## Ba3Ga2Si2 (No. 71)
r²SCAN results
density: 4.71 g/cm³
energy above competing phases: -5 meV/atom
cohesive energy: 3.58 eV/atom
states at Fermi level: 0.35 per eV per atom

## HgTe (No. 216), at 8 GPa
HSE06 results
calculated band gap: 0.46 eV
experimental value: HgTe (F-43m) at ambient pressure: band gap 0 eV (a semimetal, at an unstated temperature)

## Ba6CdSn3Nb2O18 (No. 87)
r²SCAN results
bulk modulus: 145 GPa

## TiS2 (No. 164), 2D slab, 5-layer
PBE+D3(BJ) results
cleavage energy: 0.57 J/m2

## W2Ni2BeSi (No. 63)
r²SCAN results
shear modulus: 172.9 GPa
Young's modulus: 430 GPa

## TlBa2TaO6 (No. 87)
r²SCAN results
density: 8.40 g/cm³
energy above competing phases: -38 meV/atom
cohesive energy: 5.79 eV/atom

## Hg5O3BrF (No. 2)
r2SCAN+rVV10 results
magnetic moment: 0.00 μB/atom

## Ta2O5 (No. 59), uniaxially strained by -0.5% along [001]
SevenNet-0 (machine-learned potential) results
remark: doubtful
energy relative to the unstrained cell: 0.413 meV/atom
uniaxial stress, positive in tension: -2.426 GPa

## NbMoN2 (No. 25), keeping the WMoN2 lattice
r²SCAN results
electron-phonon coupling constant λ: 0.525
electrons' mean free path at 300 K: 6.472 nm

## NiAl (No. 187)
PBEsol results
volume: 12.2 Å³/atom
experimental value: NiAl (Pm-3m): volume 11.96 Å³/atom (diffraction)

## zinc-blende ZnSe (No. 216)
GW (G0W0 from PBE) results
calculated smallest direct gap: 2.404 eV
experimental value: band gap 2.67 eV (cubic, 300 K)

## CuCrSe2 (No. 160)
r²SCAN results
shear modulus: 37 GPa
Young's modulus: 96 GPa